Task: estimate the PET-OMAD-S (machine-learned potential) result for TiFe [Pm-3m].
Answer: volume 12.4 Å³ per atom
As measured, it has a volume of 13.18 Å³/atom (diffraction).

Q: What does r2SCAN meta-GGA give for cubic Sc3AgN [Pm-3m, #221]?
A: The volume is 17.3 Å³ per atom.

Q: What does r2SCAN meta-GGA give for Cr3Si-type Nb3Sb (under uniaxial strain of -2.4% in the [001] direction)?
A: The volume is 18.2 Å³ per atom.
Experiment gives unstrained Nb3Sb (Pm-3n) a volume of 18.24 Å³/atom (diffraction).

Q: What does r2SCAN meta-GGA give for orthorhombic tellurium(IV) oxide (TeO2) [Pnma, #62]?
A: The volume is 14.9 Å³ per atom.
Measurements on TeO2 (P41212) find a volume of 14.66 Å³/atom (diffraction).

Task: estimate the Stillinger-Weber (force field) result for rhombohedral CdZnSe2 [R3m, #160].
Answer: volume 25.1 Å³ per atom

Q: What does GFN1-xTB (tight binding) give for alpha-elemental tin?
A: The volume is 34.4 Å³ per atom.
Experiment gives Sn (Fd-3m) a volume of 34.19 Å³/atom (diffraction).

Q: What does r2SCAN meta-GGA give for AgAuF5 [C2/c]?
A: The volume is 16.4 Å³ per atom.

Q: What does r2SCAN meta-GGA give for hexagonal LaB2C6 [P6/mmm, #191]?
A: The volume is 12.1 Å³ per atom.

Q: What does DFT (PBE) give for γ-CuBr [F-43m] (at 1.5 GPa)?
A: The volume is 22.7 Å³ per atom.
Experiment gives CuBr (F-43m) at ambient pressure a volume of 23.09 Å³/atom (diffraction).

Task: estimate the r2SCAN meta-GGA result for TaO(PO4) [Cc].
Answer: volume 12.7 Å³ per atom
When TaO(PO4) (P21/c) is measured, the volume is 14.08 Å³/atom (diffraction).

Q: What does r2SCAN+rVV10 give for hexagonal ScIr3B4 [P63/m, #176]?
A: The volume is 10.7 Å³ per atom.
Experiment gives ScIr3B4 (P63/m) a volume of 10.69 Å³/atom (diffraction).

Q: What does r2SCAN meta-GGA give for cubic Y13Co6 [Im-3, #204]?
A: The volume is 25.5 Å³ per atom.

Task: estimate the DFT (PBEsol) result for Ni3Sn2Te2 [R-3m].
Answer: volume 18.6 Å³ per atom

Q: What does r2SCAN meta-GGA give for tetragonal BaAc2PdO5 [P4/mbm, #127]?
A: The volume is 16.8 Å³ per atom.

Task: estimate the r2SCAN meta-GGA result for Ba4MnOS4 [P4/nmm].
Answer: volume 27.9 Å³ per atom

Q: What does r2SCAN meta-GGA give for tetragonal Na2Sr2Hg [I4/mmm, #139]?
A: The volume is 38.5 Å³ per atom.

Task: estimate the r2SCAN meta-GGA result for orthorhombic lithium thioantimonate(III) (Li3SbS3) [Pna21, #33].
Answer: volume 19.7 Å³ per atom

Q: What does r2SCAN+SOC give for A15 Ta3Au [Pm-3n]?
A: The volume is 17.6 Å³ per atom.
In experiments on Ta3Au (Pm-3n), the volume is 17.78 Å³/atom (diffraction).

Task: estimate the BLYP result for CaZn2P2 [P-3m1] (-2% uniaxial strain along [0001]).
Answer: volume 20.0 Å³ per atom
When unstrained CaZn2P2 (P-3m1) is measured, the volume is 19.31 Å³/atom (diffraction).

Q: What does r2SCAN+U give for monoclinic Li2FeO3 [C2/m, #12]?
A: The volume is 8.3 Å³ per atom.

Q: What does r2SCAN meta-GGA give for tetragonal CaCrAs [P4/nmm, #129]?
A: The volume is 20.9 Å³ per atom.

Q: What does r2SCAN+U give for tetragonal AgUF6 [P42/m, #84]?
A: The volume is 14.6 Å³ per atom.

Task: estimate the r2SCAN meta-GGA result for PdWO4 [C2/c].
Answer: volume 13.4 Å³ per atom

Q: What does r2SCAN meta-GGA give for tetragonal MgCo2Ge2 [I4/mmm, #139]?
A: The volume is 14.7 Å³ per atom.

Q: What does r2SCAN meta-GGA give for Li2MgRu [Fm-3m]?
A: The volume is 14.2 Å³ per atom.

Task: estimate the r2SCAN meta-GGA result for Li4HfTiN4 [P2/m].
Answer: volume 9.3 Å³ per atom

Task: estimate the r2SCAN meta-GGA result for trigonal Na2IrB [P-3m1, #164].
Answer: volume 19.8 Å³ per atom

Q: What does r2SCAN meta-GGA give for tetragonal Mn2ThSe4 [I422, #97]?
A: The volume is 24.1 Å³ per atom.

Task: estimate the r2SCAN+rVV10 result for Li5ZnSnSb [R3m].
Answer: volume 17.0 Å³ per atom

Task: estimate the r2SCAN meta-GGA result for tetragonal SrCu2Ge2 [I4/mmm, #139].
Answer: volume 18.4 Å³ per atom

Task: estimate the r2SCAN meta-GGA result for cubic Er3Ag3Sb4 [I-43d, #220].
Answer: volume 24.0 Å³ per atom

Q: What does r2SCAN meta-GGA give for trigonal BaSn2S2 [P-3m1, #164]?
A: The volume is 34.9 Å³ per atom.